Calculated properties

With LDA, we obtain for C18H12CuS12 (P-1) an energy of formation of 0.0 eV per atom. With mBEEF, we obtain for MgLaNi2As2 (P-3m1) an energy of formation of -0.9 eV per atom. Calculations on ZrTi2Cu2Zn2 (C2/m) with r²SCAN yield an energy of formation of -0.1 eV per atom. Calculations on Zr6AuGa (Pm-3) with GGA-PBEsol yield an energy of formation of -0.4 eV per atom. With BEEF-vdW, we obtain for Li6AsBi (P-6m2) an energy of formation of -0.6 eV per atom. With r²SCAN+rVV10, we obtain for Ca2In2Bi3 (C2/m) an energy of formation of -0.5 eV per atom. With PET-MAD-S 1.6 (machine-learned potential), we obtain for A15 Nb3Ga an energy of formation of -0.2 eV per atom. Calculations on ScSbO3 (R3m) with r²SCAN yield an energy of formation of -2.6 eV per atom. Calculations on PbPtO4 (I41md) with r²SCAN+rVV10 yield an energy of formation of -0.8 eV per atom. Calculations on La2Pt4ZnSn3 (P-4m2) with r²SCAN yield an energy of formation of -0.9 eV per atom. Calculations on Mg2Zr2GaAl (P-6m2) with r²SCAN yield an energy of formation of -0.3 eV per atom. Calculations on D024 HfPd3 with PBE+D3 yield an energy of formation of -0.9 eV per atom. When it is measured, the formation enthalpy is -354 kJ/mol (powder, direct synthesis calorimetry). Calculations on AgCu8 (R-3) with MS-B86bl (remark: doubtful: it includes the strain energy of another functional's geometry) yield an energy of formation of 0.0 eV per atom. Calculations on rock-salt SrTe (Fm-3m) with r²SCAN0 yield an energy of formation of -2.2 eV per atom. With r²SCAN, we obtain for Ba2Au3Pb (Pmm2) an energy of formation of -0.7 eV per atom. Calculations on Cs2Ca2Br5Cl (Amm2) with optB88-vdW (remark: doubtful: it includes the strain energy of another functional's geometry) yield an energy of formation of -2.4 eV per atom.